DFT results

We ran r2SCAN meta-GGA on cubic TaW in Fd-3m, No. 227 and found that its wavenumber shift per unit pressure of the highest-lying mode is 1.3 cm-1/GPa, its mode Grüneisen parameter γ(ω<sub>max</sub>) is 1.67, its smallest Gruneisen parameter of phonon modes at 50 cm-1 and above is 1.67 and its volumetric elastic modulus is 259 GPa.
When monoclinic Mn<sub>2</sub>Ti<sub>3</sub>O<sub>8</sub> in C2/m, No. 12 is calculated with r2SCAN+U, the wavenumber shift per unit pressure of the highest-lying mode is 3.9 cm-1/GPa, the mode Grüneisen parameter γ(ω<sub>max</sub>) is 0.85, the smallest Gruneisen parameter of phonon modes at 50 cm-1 and above is 0.4 and the volumetric elastic modulus is 152 GPa.
When Cr3Si-type Ti<sub>3</sub>Pt is calculated with r2SCAN meta-GGA, the wavenumber shift per unit pressure of the highest-lying mode is 2.7 cm-1/GPa, the mode Grüneisen parameter γ(ω<sub>max</sub>) is 1.41, the smallest Gruneisen parameter of phonon modes at 50 cm-1 and above is 1.03 and the volumetric elastic modulus is 165 GPa.
When tetragonal MgZnTe<sub>2</sub> in P-4m2, No. 115 is calculated with r2SCAN+rVV10, the wavenumber shift per unit pressure of the highest-lying mode is 8.5 cm-1/GPa, the mode Grüneisen parameter γ(ω<sub>max</sub>) is 1.36, the smallest Gruneisen parameter of phonon modes at 50 cm-1 and above is -2.1 and the volumetric elastic modulus is 45 GPa.
We ran r2SCAN+rVV10 on rock-salt BaTe in Fm-3m, No. 225 and found that its wavenumber shift per unit pressure of the highest-lying mode is 6.2 cm-1/GPa, its mode Grüneisen parameter γ(ω<sub>max</sub>) is 2.10, its smallest Gruneisen parameter of phonon modes at 50 cm-1 and above is 2.1 and its volumetric elastic modulus is 32 GPa. In the lab, it shows a bulk modulus of 29.4 GPa.
We ran r2SCAN+U on monoclinic Ge<sub>2</sub>V<sub>2</sub>O<sub>7</sub> in C2/c, No. 15 and found that its wavenumber shift per unit pressure of the highest-lying mode is 8.6 cm-1/GPa, its mode Grüneisen parameter γ(ω<sub>max</sub>) is 0.79 and its volumetric elastic modulus is 84 GPa.
We ran r2SCAN meta-GGA on tetragonal Fe<sub>6</sub>GaGe in P4/mmm, No. 123 and found that its wavenumber shift per unit pressure of the highest-lying mode is 3.3 cm-1/GPa, its mode Grüneisen parameter γ(ω<sub>max</sub>) is 1.74, its smallest Gruneisen parameter of phonon modes at 50 cm-1 and above is 1.5 and its volumetric elastic modulus is 160 GPa.
We ran r2SCAN meta-GGA on monoclinic CuMoO<sub>3</sub>F<sub>2</sub> in P2<sub>1</sub>/m, No. 11 and found that its wavenumber shift per unit pressure of the highest-lying mode is 4.5 cm-1/GPa, its mode Grüneisen parameter γ(ω<sub>max</sub>) is 0.33, its smallest Gruneisen parameter of phonon modes at 50 cm-1 and above is -0.51 and its volumetric elastic modulus is 73 GPa.
When tetragonal MnFe<sub>4</sub>SiB<sub>2</sub> in I4/mcm, No. 140 is calculated with r2SCAN meta-GGA, the wavenumber shift per unit pressure of the highest-lying mode is 4.2 cm-1/GPa, the mode Grüneisen parameter γ(ω<sub>max</sub>) is 1.44, the smallest Gruneisen parameter of phonon modes at 50 cm-1 and above is 0.75 and the volumetric elastic modulus is 206 GPa.
We ran r2SCAN meta-GGA on orthorhombic PdSi and found that its wavenumber shift per unit pressure of the highest-lying mode is 3.3 cm-1/GPa, its mode Grüneisen parameter γ(ω<sub>max</sub>) is 1.42, its smallest Gruneisen parameter of phonon modes at 50 cm-1 and above is 1.24 and its volumetric elastic modulus is 162 GPa.
We ran r2SCAN meta-GGA on pyrite-type ZnSe<sub>2</sub> and found that its wavenumber shift per unit pressure of the highest-lying mode is 2.3 cm-1/GPa, its mode Grüneisen parameter γ(ω<sub>max</sub>) is 0.56, its smallest Gruneisen parameter of phonon modes at 50 cm-1 and above is 0.52 and its volumetric elastic modulus is 66 GPa.
We ran r2SCAN meta-GGA on tetragonal Ni<sub>3</sub>RhAl<sub>4</sub> in P4/mmm, No. 123 and found that its wavenumber shift per unit pressure of the highest-lying mode is 3.3 cm-1/GPa, its mode Grüneisen parameter γ(ω<sub>max</sub>) is 1.54, its smallest Gruneisen parameter of phonon modes at 50 cm-1 and above is 1.54 and its volumetric elastic modulus is 185 GPa.
When MoO(PO4) in P4/n is calculated with r2SCAN+U+rVV10, the wavenumber shift per unit pressure of the highest-lying mode is -0.1 cm-1/GPa, the mode Grüneisen parameter γ(ω<sub>max</sub>) is 0.00, the smallest Gruneisen parameter of phonon modes at 50 cm-1 and above is -0.59 and the volumetric elastic modulus is 59 GPa.
We ran r2SCAN meta-GGA on strontium vanadate chlorapatite (Sr<sub>5</sub>V<sub>3</sub>O<sub>12</sub>Cl) and found that its wavenumber shift per unit pressure of the highest-lying mode is 2.1 cm-1/GPa, its mode Grüneisen parameter γ(ω<sub>max</sub>) is 0.13, its smallest Gruneisen parameter of phonon modes at 50 cm-1 and above is 0.05 and its volumetric elastic modulus is 57 GPa.
We ran r2SCAN meta-GGA on tetragonal SrZnF<sub>4</sub> in I4<sub>1</sub>/a, No. 88 and found that its wavenumber shift per unit pressure of the highest-lying mode is 4.6 cm-1/GPa, its mode Grüneisen parameter γ(ω<sub>max</sub>) is 0.64, its smallest Gruneisen parameter of phonon modes at 50 cm-1 and above is -4.0 and its volumetric elastic modulus is 66 GPa.
When orthorhombic ZrAu<sub>3</sub> in Pmmn, No. 59 is calculated with r2SCAN meta-GGA, the wavenumber shift per unit pressure of the highest-lying mode is 2.7 cm-1/GPa, the mode Grüneisen parameter γ(ω<sub>max</sub>) is 2.40, the smallest Gruneisen parameter of phonon modes at 50 cm-1 and above is 1.9 and the volumetric elastic modulus is 157 GPa.
We ran r2SCAN+U on orthorhombic Ag<sub>2</sub>NiScF<sub>7</sub> in Imm2, No. 44 and found that its wavenumber shift per unit pressure of the highest-lying mode is 7.4 cm-1/GPa, its mode Grüneisen parameter γ(ω<sub>max</sub>) is 0.94, its smallest Gruneisen parameter of phonon modes at 50 cm-1 and above is -2.3 and its volumetric elastic modulus is 71 GPa.
We ran r2SCAN+rVV10 on FeTe in Cmme and found that its wavenumber shift per unit pressure of the highest-lying mode is 5.2 cm-1/GPa, its mode Grüneisen parameter γ(ω<sub>max</sub>) is 0.45, its smallest Gruneisen parameter of phonon modes at 50 cm-1 and above is 0.3 and its volumetric elastic modulus is 22 GPa.
When Ba5PN5 in C2/m is calculated with r2SCAN meta-GGA, the wavenumber shift per unit pressure of the highest-lying mode is 13.5 cm-1/GPa, the mode Grüneisen parameter γ(ω<sub>max</sub>) is 0.55, the smallest Gruneisen parameter of phonon modes at 50 cm-1 and above is 0.08 and the volumetric elastic modulus is 33 GPa.
We ran r2SCAN meta-GGA on AuCu3-type ScIn<sub>3</sub> in Pm-3m, No. 221 and found that its wavenumber shift per unit pressure of the highest-lying mode is 6.1 cm-1/GPa, its mode Grüneisen parameter γ(ω<sub>max</sub>) is 2.04, its smallest Gruneisen parameter of phonon modes at 50 cm-1 and above is 1.9 and its volumetric elastic modulus is 64 GPa.
When cubic La2O3 in Ia-3 is calculated with r2SCAN meta-GGA, the wavenumber shift per unit pressure of the highest-lying mode is 5.8 cm-1/GPa, the mode Grüneisen parameter γ(ω<sub>max</sub>) is 1.36, the smallest Gruneisen parameter of phonon modes at 50 cm-1 and above is -1.4 and the volumetric elastic modulus is 119 GPa. In experiments on La2O3 (P-3m1), the bulk modulus is 113 GPa (powder, high-pressure equation of state).
When RbCoCl3 in P63/mmc is calculated with r2SCAN+U+rVV10, the wavenumber shift per unit pressure of the highest-lying mode is 10.7 cm-1/GPa, the mode Grüneisen parameter γ(ω<sub>max</sub>) is 0.89, the smallest Gruneisen parameter of phonon modes at 50 cm-1 and above is 0.3 and the volumetric elastic modulus is 24 GPa.
When wurtzite InSb in P63mc is calculated with r2SCAN+rVV10, the wavenumber shift per unit pressure of the highest-lying mode is 5.0 cm-1/GPa, the mode Grüneisen parameter γ(ω<sub>max</sub>) is 1.28, the smallest Gruneisen parameter of phonon modes at 50 cm-1 and above is 0.6 and the volumetric elastic modulus is 45 GPa. As measured, InSb (zincblende, F-43m) has a bulk modulus of 46.5 GPa (ultrasonic).
We ran r2SCAN meta-GGA on orthorhombic CaSc<sub>2</sub>O<sub>4</sub> in Pnma, No. 62 and found that its wavenumber shift per unit pressure of the highest-lying mode is 4.5 cm-1/GPa, its mode Grüneisen parameter γ(ω<sub>max</sub>) is 1.02, its smallest Gruneisen parameter of phonon modes at 50 cm-1 and above is -0.1 and its volumetric elastic modulus is 156 GPa.